Within r2SCAN meta-GGA, In$_{4}$RuSr [Cmcm] is found to have a distance to the convex hull of 123 meV atom⁻¹, an energy of cohesion of 3.24 eV/atom, a total DOS at the Fermi energy of 0.68 per eV per atom, a bare electronic specific heat coefficient γ of 9.66 mJ/(mol K²) and a ρ of 7.32 g/cm3.
A (110) slab of IrTi$_{3}$O [Cmcm] (5.7 Å thin film) was studied in PBEsol+DMFT, where its Sommerfeld coefficient γ equals 10.305 mJ/(mol K²).
Mg$_{6}$ScCa [P4/mmm] was studied in r2SCAN meta-GGA, where its distance to the convex hull equals 51 meV atom⁻¹, its energy of cohesion equals 2.06 eV/atom, its total DOS at the Fermi energy equals 0.70 per eV per atom, its bare electronic specific heat coefficient γ equals 13.12 mJ/(mol K²) and its ρ equals 1.93 g/cm3.
Within r2SCAN+U, BaYFeO4 [Pnma] is found to have an isochoric molar heat capacity at 50 K of 23.8 J/(mol K), an isochoric molar heat capacity at 100 K of 65.8 J/(mol K), an isochoric molar heat capacity at 200 K of 120.4 J/(mol K), an isochoric molar heat capacity at 298 K of 144.2 J/(mol K), an isochoric molar heat capacity at 600 K of 165.9 J/(mol K) and an isochoric molar heat capacity at 1000 K of 171.5 J/(mol K).
Within DFT (PBEsol), SrCN$_{2}$ [C2/m] is found to have an average linear thermal expansion coefficient at 300 K of 8.330 ×10⁻⁶ K⁻¹, a Grüneisen parameter at 300 K of 0.865, a heat capacity at 300 K under constant pressure of 70.92 J/(mol K) and an entropy at 298.15 K of 86.20 J/(mol K).
Within r2SCAN meta-GGA, Pd3Pt2Sb2 [C2/m] is found to have a distance to the convex hull of 60 meV atom⁻¹, an energy of cohesion of 4.44 eV/atom, a total DOS at the Fermi energy of 0.40 per eV per atom, a bare electronic specific heat coefficient γ of 6.65 mJ/(mol K²), a ρ of 12.77 g/cm3 and a formation energy per atom including spin-orbit coupling of -0.311 eV/atom.
Within PBEsol+DMFT, 2H-VS$_{2}$ is found to have a Sommerfeld coefficient γ of 11.865 mJ/(mol K²).
Within r2SCAN, harmonic, at constant volume, Pt$_{8}$PdTc$_{2}$ [C2/m] is found to have a constant-volume heat capacity at 298 K (r2SCAN, harmonic approximation) of 264 J/(mol K).
BiZr$_{4}$SbAs$_{2}$ [P$\bar{6}$m2] was studied in r2SCAN meta-GGA, where its distance to the convex hull equals 0.0 meV atom⁻¹, its energy of cohesion equals 5.22 eV/atom, its total DOS at the Fermi energy equals 0.28 per eV per atom, its bare electronic specific heat coefficient γ equals 5.28 mJ/(mol K²), its ρ equals 7.71 g/cm3 and its formation energy per atom including spin-orbit coupling equals -1.048 eV/atom.
CrFeMgO$_{4}$ [P4$_{1}$22] was studied in r2SCAN+U, where its isochoric molar heat capacity at 50 K equals 8.4 J/(mol K), its isochoric molar heat capacity at 100 K equals 36.4 J/(mol K), its isochoric molar heat capacity at 200 K equals 95.2 J/(mol K), its isochoric molar heat capacity at 298 K equals 128.1 J/(mol K), its isochoric molar heat capacity at 600 K equals 160.3 J/(mol K) and its isochoric molar heat capacity at 1000 K equals 169.4 J/(mol K).
Within r2SCAN meta-GGA, Na$_{3}$CaB$_{2}$O$_{6}$ [P$\bar{3}$m1] is found to have a distance to the convex hull of 82 meV atom⁻¹, an energy of cohesion of 5.24 eV/atom, a total DOS at the Fermi energy of 0.32 per eV per atom, a bare electronic specific heat coefficient γ of 9.0 mJ/(mol K²) and a ρ of 2.45 g/cm3.
SrMg6Zn2 [P4/mmm] was studied in r2SCAN meta-GGA, where its distance to the convex hull equals 7 meV atom⁻¹, its energy of cohesion equals 1.78 eV/atom, its total DOS at the Fermi energy equals 0.45 per eV per atom, its bare electronic specific heat coefficient γ equals 9.54 mJ/(mol K²) and its ρ equals 2.87 g/cm3.
MgSb$_{2}$SiTe$_{6}$ [P$\bar{3}$] was studied in PET-MAD, harmonic, on a structure that the potential relaxed and DFT didn't, where its MLIP ratio of the top to the bottom of the first phonon gap (1 if gapless) equals 1.24, its zero-point vibrational energy (ZPVE) from a machine-learning interatomic potential equals 22.7 meV atom⁻¹ and its harmonic lattice entropy at 298 K from ML force field phonons equals 445 J/(mol K).
Within r2SCAN meta-GGA, Sn$_{2}$AlTi$_{5}$ [I4/mcm] is found to have a distance to the convex hull of 0.0 meV atom⁻¹, an energy of cohesion of 4.60 eV/atom, a total DOS at the Fermi energy of 0.87 per eV per atom, a bare electronic specific heat coefficient γ of 16.32 mJ/(mol K²), a ρ of 5.78 g/cm3 and a formation energy per atom including spin-orbit coupling of -0.412 eV/atom.
VSb2 [I4/mcm] (on the lattice of FeSb2) was studied in PBEsol+DMFT, where its Sommerfeld coefficient γ equals 11.325 mJ/(mol K²).
Ga$_{3}$PtCa$_{3}$Si$_{2}$ [P$\bar{6}$2m] was studied in r2SCAN meta-GGA, where its distance to the convex hull equals 90 meV atom⁻¹, its energy of cohesion equals 3.98 eV/atom, its total DOS at the Fermi energy equals 0.28 per eV per atom, its bare electronic specific heat coefficient γ equals 5.94 mJ/(mol K²), its ρ equals 5.43 g/cm3 and its formation energy per atom including spin-orbit coupling equals -0.667 eV/atom.
RhMgGd$_{4}$ [F$\bar{4}$3m] was studied in r2SCAN meta-GGA, where its distance to the convex hull equals 0.0 meV atom⁻¹, its energy of cohesion equals 4.24 eV/atom, its total DOS at the Fermi energy equals 0.65 per eV per atom, its bare electronic specific heat coefficient γ equals 9.12 mJ/(mol K²) and its ρ equals 7.55 g/cm3.
Within r2SCAN meta-GGA, PtPd$_{2}$Ca$_{5}$ [I4/mcm] is found to have a distance to the convex hull of 21 meV atom⁻¹, an energy of cohesion of 3.71 eV/atom, a total DOS at the Fermi energy of 0.54 per eV per atom, a bare electronic specific heat coefficient γ of 10.16 mJ/(mol K²), a ρ of 4.95 g/cm3 and a formation energy per atom including spin-orbit coupling of -0.658 eV/atom.
Within PBEsol+DMFT, Ni$_{3}$TiSi$_{2}$ [P$\bar{6}$m2] (constrained to the VNi$_{3}$Si$_{2}$ lattice) is found to have a Sommerfeld coefficient γ of 17.988 mJ/(mol K²).
Ni$_{2}$Pt$_{3}$Ru [P3m1] (constrained to the RuCo$_{3}$Ni$_{2}$ lattice) was studied in PBEsol+DMFT, where its Sommerfeld coefficient γ equals 29.724 mJ/(mol K²).
Within r2SCAN meta-GGA, cubic spinel Zn$_{2}$GeO$_{4}$ is found to have a S$_{vib}$(50 K) of 6.3 J/(mol K), a S$_{vib}$(100 K) of 30.1 J/(mol K), a S$_{vib}$(200 K) of 85.4 J/(mol K), a S$_{vib}$(298 K) of 134.4 J/(mol K), a S$_{vib}$(600 K) of 239.4 J/(mol K) and a S$_{vib}$(1000 K) of 324.1 J/(mol K). Experimentally, Zn2GeO4 (R-3) has a standard entropy of 145.1 J/(mol K) (298.15 K, third-law entropy from heat capacity measured from 0.5 to 400 K).
Within r2SCAN meta-GGA, ZnCuP$_{2}$O$_{7}$ [P$\bar{1}$] is found to have a S$_{vib}$(50 K) of 12 J/(mol K), a S$_{vib}$(100 K) of 46 J/(mol K), a S$_{vib}$(200 K) of 120 J/(mol K), a S$_{vib}$(298 K) of 184 J/(mol K), a S$_{vib}$(600 K) of 331 J/(mol K) and a S$_{vib}$(1000 K) of 459 J/(mol K).
Within r2SCAN meta-GGA, Zr8N7 [C2/m] is found to have a distance to the convex hull of 1 meV atom⁻¹, an energy of cohesion of 7.11 eV/atom, a total DOS at the Fermi energy of 0.30 per eV per atom, a bare electronic specific heat coefficient γ of 10.6 mJ/(mol K²) and a ρ of 7.11 g/cm3.
TiSe [Pnma] (-3.6% biaxial strain in the (001) plane) was studied in PBEsol+DMFT, where its Sommerfeld coefficient γ equals 3.210 mJ/(mol K²).